Compound  Symmetry  System  Theory  Result  lab value
AlN (aluminum nitride)  -  ε = +1.5% along [11-20], all other strain components zero  LDA (VWN)  calculated E_gap 4.02 eV  unstrained AlN (wurtzite, P63mc): band gap 6.2 eV (298 K)
WNbRbO6  Ima2, no. 46  -  DFT (r2SCAN)  average volume per atom 15.6 Å³/atom  -
Al2GaBN4  I-42m, no. 121  biaxially strained by +0.8% in the (100) plane  DFT (LDA)  electron effective mass 0.38 m_e  -
ZnAl2O4 spinel  Fd-3m  +0.8% uniaxial strain along [001]  HSE06@PBE  calculated E_gap 5.93 eV  -
Bi2Mg2Ca  P-3m1, no. 164  -  PBEsol+D3(BJ)  calculated lowest direct bandgap 0.772 eV  -
ordered In0.5Al0.5P  P-4m2, no. 115  [100] axis strained uniaxially by -1.2%  DFT-PBEsol  lowest zone-center optical phonon frequency (negative if imaginary) 95.32 cm^-1; average lattice thermal conductivity at room temperature 34.08 W m-1 K-1; κL (⊥ c, 300 K) 37.23 W m-1 K-1; κL along the c axis at room temperature 27.78 W m-1 K-1; mean κ_lat of the monoisotopic crystal at room temperature 34.17 W m-1 K-1  -
RbOH (rubidium hydroxide)  Ima2, no. 46  -  DFT (r2SCAN)  total magnetic moment per atom 0.00 Bohr magnetons per atom  -
GaAlScN3  P3m1, no. 156  -  DFT-PBEsol  θD^el 811.0 K  -
Pt8Gd  I4/mmm, no. 139  -  DFT-PBE  density ρ 19.07 g/cm3; signed distance to the hull of all other phases (positive above) 82 meV/atom; E_coh 5.71 eV/atom; total density of states (TDOS) at EF 1.16 per eV per atom  -
CaCN2 (calcium cyanamide)  R-3m, no. 166  -  PET-OMat-S (machine-learned potential)  Hill-averaged shear modulus GH 22.60 GPa; polycrystalline Young's modulus (Hill) 60.94 GPa; elastic constant C11 95.47 GPa; elastic constant C12 31.69 GPa; elastic constant C13 49.57 GPa; elastic constant C33 191.3 GPa  -
TaBS  R3m  -  r²SCAN+rVV10  density ρ 8.91 g/cm3; signed distance to the hull of all other phases (positive above) -52 meV/atom; E_coh 6.96 eV/atom; total density of states (TDOS) at EF 0.05 per eV per atom  -
Rb2PdCl4 (rubidium tetrachloropalladate)  P4/mmm, no. 123  -  r²SCAN+rVV10  principal EFG component Vzz at Cl 17.79 10²¹ V/m²; chlorine quadrupole asymmetry parameter 0.15; ³⁵Cl nuclear quadrupole resonance frequency 17.64 MHz; ³⁵Cl nuclear quadrupole coupling constant 35.14 MHz  -
KAg2PS4  I-42m  -  DFT (r2SCAN)  high-frequency dielectric constant ε∞ 5.36; frequency of the softest optical mode at the Brillouin-zone center 22 cm^-1; highest phonon frequency at Γ with the non-analytical term correction 547 cm^-1  -
RhPd3  Pm-3m, no. 221  -  DFT-PBEsol  density ρ 12.24 g/cm3; average distance from each atom to its closest neighbor 2.726 Å; a-axis length 3.855 Å; mean interatomic distance between palladium and its 12 nearest neighbouring atoms 2.726 Å; mean interatomic distance between rhodium and its 12 nearest neighbouring atoms 2.726 Å  -
PdLi2Si2  I4_1/amd, no. 141  -  r²SCAN with the coupling to phonons  r2SCAN Sommerfeld coefficient 5.08 mJ/(mol K²)  -
InP (indium phosphide)  -  ε = +2.4% along [110], all other strain components zero  DFT-PBEsol  average distance from each atom to its closest neighbor 2.556 Å; smallest first-neighbour distance of phosphorus 2.556 Å; distance from P to its farthest first-shell neighbor 2.571 Å  -
AgBrCl  C2/m, no. 12  -  r²SCAN, of the electrons alone  index of refraction (n) 2.473; birefringence 1.227  -
AlB2-type thorium disilicide  -  -  DFT (r2SCAN)  density ρ 7.81 g/cm3; E_coh 5.72 eV/atom; total density of states (TDOS) at EF 0.43 per eV per atom  density 7.78 g/cm³ (β, hexagonal, theoretical (X-ray) density)
FeBa2N3  Cmce, no. 64  double counting: following, kelvin: 600  PBEsol+DMFT at 600 K, paramagnetic  Eg (DMFT, paramagnetic) 0.0 eV; largest long-lived local moment along one axis in paramagnetic DMFT 1.6 μ_B; maximum root-mean-square z component of the instantaneous local moment in DMFT 2.28 μ_B  -
GaSb (gallium antimonide)  -  biaxially strained by +2% in the (110) plane  DFT-PBEsol  average volume per atom 29.4 Å³/atom  -
NiNaAsO4  R-3, no. 148  -  r²SCAN+rVV10  maximum on-site magnetic moment 1.66 μ_B; μ0M 0.00 T; lowest energy among non-FM spin configurations, referenced to FM -5 meV per magnetic atom  -
Y2C  R-3m  at 4.5 GPa  DFT-PBEsol  a-axis length 3.501 Å; lattice parameter c 17.73 Å; density ρ 5.026 g/cm3; average distance from each atom to its closest neighbor 2.422 Å; smallest first-neighbour distance of carbon 2.422 Å; distance from C to its farthest first-shell neighbor 2.422 Å  Y2C (anti-CdCl2 type, R-3m) at ambient pressure: a = 3.617, c = 17.96 Å
AuNiSr4  Pmc2_1, no. 26  -  DFT-PBEsol  formation energy per atom -0.26 eV/atom  -
CuAgCs2F6  I4/mmm, no. 139  -  DFT (r2SCAN)  total magnetic moment per atom 0.00 Bohr magnetons per atom  -
Cu3Au-type Ir3Zr  -  -  revPBE  lowest zone-center optical phonon frequency (negative if imaginary) 136.5 cm^-1  -
ordered Cd0.75Zn0.25Se  P-43m, no. 215  -  DFT (LDA)  calculated lowest direct bandgap 0.708 eV  -
ZrHg3Te2Br6  P2_1/c, no. 14  -  r²SCAN+rVV10  average volume per atom 32.9 Å³/atom  -
ordered W0.5Mo0.5Ge0.5Si1.5  P4mm, no. 99  -  DFT-PBEsol  300 K lattice-scattering resistivity in the basal plane 16.41 μΩ cm; 300 K lattice-scattering resistivity along c 11.11 μΩ cm; dimensionless electron–phonon coupling λel-ph 0.094; electron MFP at room temperature 36.16 nm  -
double perovskite TaScSr2O6  P2_1/c, no. 14  -  r²SCAN, of the electrons alone, at long wavelengths  index of refraction (n) 2.072; birefringence 0.008  -
L10 NiFe  P4/mmm  -1.5% biaxial strain in the (001) plane  PET-OMat-S (machine-learned potential)  E_strain 3.651 meV/atom; average in-plane normal stress (+ tensile, − compressive) -3.652 GPa  -
MnNiSi  P4/nmm  -  r²SCAN+rVV10  total magnetic moment per atom 1.00 Bohr magnetons per atom  MnNiSi (Pnma): net moment 0.873 μB/atom
Be2TaB2  I4/mmm, no. 139  -  a learned potential, which relaxed it where DFT didn't  volume after relaxation with a machine-learning potential only 8.50 Å³/atom; E_form (relaxed and evaluated with an ML potential) -0.429 eV/atom; energy above hull (E_hull) from relaxation with only a machine learning interatomic potential 32 meV/atom  -